{"formula": "FeAsO4", "sg": "Pmn21", "case": "(100) surface, 5.8 Å film", "xc": "r²SCAN", "remark": "not the ground state", "surface energy γ [J m-2]": 0.70}
{"formula": "orthorhombic Ca1 Se5 Sn4", "sg": "Immm", "xc": "r2SCAN+rVV10", "energy above the convex hull [meV per atom]": 51, "atomization energy per atom [eV/atom]": 3.76, "D_calc [g/cc]": 5.63, "ΔHf (incl. SOC) [eV/atom]": -0.790}
{"formula": "triclinic C12H4N2S2", "sg": "P-1", "xc": "r2SCAN+rVV10 shifted to the HSE06 gap", "computed energy difference ΔE (absorption onset minus band gap) [eV]": 0.09, "direct absorption onset at α = 10 μm⁻¹ [eV]": 2.66, "α_direct at λ = 589 nm [per μm]": 0.85, "ideal solar conversion efficiency of a 0.5 micron thick PV cell without phonon-assisted absorption [%]": 19.3}
{"formula": "orthorhombic Br5 Cs2 Li1 Mn1", "sg": "Cmc21", "xc": "r2SCAN+U+rVV10", "energy above the convex hull [meV per atom]": 50, "D_calc [g/cc]": 3.93}
{"formula": "orthorhombic Ge1 Sn1 Te2", "sg": "Pnma", "xc": "HSE", "computed Eg (monolayer) [eV]": 1.96}
{"formula": "rhombohedral Al2 As1 Ga4 N3 P2", "sg": "R3", "case": "+0.8% biaxial strain parallel to (0001)", "xc": "HSE", "computed band gap Eg [eV]": 0.00}
{"formula": "orthorhombic Ca1 Cu5 Ga7", "sg": "Imm2", "xc": "HSE", "computed band gap Eg [eV]": 0.00}
{"formula": "Sr3RhCu", "sg": "P21/m", "xc": "r²SCAN", "real part of the dielectric constant at a wavelength of 633 nm": -0.77, "imaginary part of the dielectric function at 633 nm": 15}
{"formula": "Ga4Al2P3As3", "sg": "Pm", "case": "+3.6% uniaxial strain along [100], other dimensions held", "xc": "LDA", "mh* (harmonic average over directions) [m_0]": 0.142}
{"formula": "tetragonal Co1 Si1 Ta4", "sg": "P4/mbm", "xc": "r²SCAN", "net spin moment [μ_B/atom]": 0.00}
{"formula": "hexagonal As1 In1 La2 N2", "sg": "P63mc", "xc": "HSE", "computed smallest valence-to-conduction band separation at the same k-point [eV]": 1.79, "D_calc [g/cc]": 6.10}
{"formula": "tetragonal S2 Si1", "sg": "P42/nmc", "case": "wavelength: 248, thickness: 2000, diameter: 50, bias: 3, gap: HSE06, bands: semilocal", "xc": "HSE06, without spin-orbit coupling", "computed photodiode Eg [eV]": 2.72}
{"formula": "tetragonal Co1 Pt1 Sc2", "sg": "P4/mmm", "xc": "r²SCAN", "remark": "metallic, and in good metals electrons carry most of the heat", "Pugh's ductility index (B/G)": 2.07, "longitudinal acoustic velocity [km/s]": 4.92, "transverse acoustic velocity [km/s]": 2.66, "average sound velocity [km/s]": 2.97, "Debye characteristic temperature [K]": 347, "amorphous limit of the lattice thermal conductivity [W/m-K]": 0.87}
{"formula": "CuAl3PN5", "sg": "P-421m", "case": "(105) surface", "xc": "r2SCAN+rVV10", "surface energy γ [J m-2]": 2.71}
{"formula": "monoclinic Li1 Mn2 Na3 O6", "sg": "C2/m", "xc": "r2SCAN+U", "net spin moment [μ_B/atom]": 0.00}
{"formula": "amorphous Ge14Sb11Te75", "xc": "r2SCAN with HSE06's shift", "remark": "a learned potential made the glass; this method failed a lab check: Tauc gap, between like materials", "computed Tauc band gap [eV]": 0.559}
{"formula": "orthorhombic Mg3 Sc2 Zr2", "sg": "Cmmm", "xc": "r²SCAN", "R at λ = 450 nm [%]": 68, "R at λ = 550 nm [%]": 68, "R at λ = 633 nm [%]": 69, "R at λ = 650 nm [%]": 69}
{"formula": "trigonal Pd1 Te2", "sg": "P-3m1", "xc": "PBEsol+SOC", "intraband plasma frequency Ωp [eV]": 5.3, "root mean square electron velocity on the Fermi surface [×10⁶ m/s]": 0.71, "electronic density of states N(EF) for both spin directions [per eV per atom]": 0.52, "dimensionless electron–phonon coupling (EPC) strength λ": 0.52, "transport electron-phonon coupling constant": 0.53, "median phonon energy weighted by α_tr²F(ω)/ω [meV]": 11, "observed": "plasma energy = 4.5 eV (roughly, in the basal plane, at a low temperature, from the optical conductivity's spectral weight, on a single crystal), electron–phonon coupling constant = 0.59 (polycrystal, by McMillan's formula, McMillan formula with mu* = 0.13)"}
{"formula": "full-Heusler Co2FeSi", "xc": "r²SCAN", "ε2^inter(3 eV)": 11, "ε2^inter(5 eV)": 6.2}
{"formula": "monoclinic Br4 Ga1 Rb2 Tl1", "sg": "P2/m", "xc": "r2SCAN+rVV10", "thallium electric field gradient (Vzz) [×10²¹ V/m²]": 2.21, "Tl-site field-gradient asymmetry parameter": 0.57, "gallium electric field gradient (Vzz) [×10²¹ V/m²]": 0.31, "Ga-site field-gradient asymmetry parameter": 0.10, "Ga quadrupolar coupling constant CQ (absolute value) [MHz]": 1.30, "frequency of the uppermost Ga NQR line [MHz]": 0.650}
{"formula": "CuBe2AlS4", "sg": "I-4", "case": "Ni on Cu's site", "xc": "the study of a defect (r2SCAN, against HSE06's band edges)", "defect formation energy at mid-gap under the most favorable growth conditions [eV]": 0.42}
{"formula": "GeSb2Te4(0001) on a ZrS3(001) substrate", "xc": "r2SCAN+rVV10 with HSE06 band edges", "VBO (GeSb2Te4 − ZrS3) [eV]": 1.82, "CBO (GeSb2Te4 − ZrS3) [eV]": 0.0813}
{"formula": "orthorhombic Ge1 La1 Pd3", "sg": "Imma", "xc": "r²SCAN", "volume per atom [A^3/atom]": 20.1}
{"formula": "orthorhombic Ca2 O5 Sn1 Zn1", "sg": "Cmc21", "xc": "r²SCAN", "stiffness matrix element C44 [GPa]": 63.8, "stiffness matrix element C55 [GPa]": 36.0, "stiffness matrix element C66 [GPa]": 62.7}
{"formula": "monoclinic Br2 I4 Nb1 Rb2", "sg": "C2/m", "case": "+1.5% strain along the [100] axis, no transverse cell relaxation", "xc": "vdW-DF3-opt1", "computed band gap Eg [eV]": 0.00}
{"formula": "monoclinic Ba2BiSbO6", "case": "n-type carriers", "xc": "r2SCAN+SOC", "max. power factor/τ (T = 300 K) [×10¹⁰ W/(m K² s)]": 9.5, "max. power factor/τ (T = 600 K) [×10¹⁰ W/(m K² s)]": 31, "max. power factor/τ (T = 900 K) [×10¹⁰ W/(m K² s)]": 53}
{"formula": "(11-20) rhombohedral Cu1 Li1 Se4 Y2 surface", "sg": "R3m", "xc": "r²SCAN", "surface energy γ [J m-2]": 0.73}
{"formula": "tetragonal Al1 Ga2 Te4", "sg": "I-42m", "xc": "PET-OMAD-S (machine-learned potential)", "volume per atom [A^3/atom]": 31.1}
{"formula": "double perovskite Cs2NaHoCl6", "case": "hole carriers", "xc": "r2SCAN+SOC", "S (600 K, doping 1e+18 cm⁻³) [μV K⁻¹]": 795, "S (600 K, doping 1e+19 cm⁻³) [μV K⁻¹]": 597, "S (600 K, doping 1e+20 cm⁻³) [μV K⁻¹]": 398, "S (600 K, doping 1e+21 cm⁻³) [μV K⁻¹]": 200}
{"formula": "triclinic Ag2 Se3 Zr1", "sg": "P1", "xc": "r²SCAN", "energy above the convex hull [meV per atom]": 48, "atomization energy per atom [eV/atom]": 3.98, "D_calc [g/cc]": 6.53}
{"formula": "double perovskite Ba2MnMoO6", "sg": "Fm-3m", "xc": "Boltzmann equation in r2SCAN+U", "relative contribution of phonon coherences to the lattice thermal conductivity at 300 K (BTE, r2SCAN+U) [%]": 9.94, "mean relative phonon linewidth at 300 K (r2SCAN+U) [%]": 2.9}
{"formula": "tetragonal Ag1 Ga1 Ge1 S4", "sg": "I-4", "case": "interstitial hydrogen", "xc": "r2SCAN with HSE06 band edges", "(1+/1-) defect level above the top of the valence band [eV]": 1.89, "(1+/1-) defect level below the bottom of the conduction band [eV]": 1.18}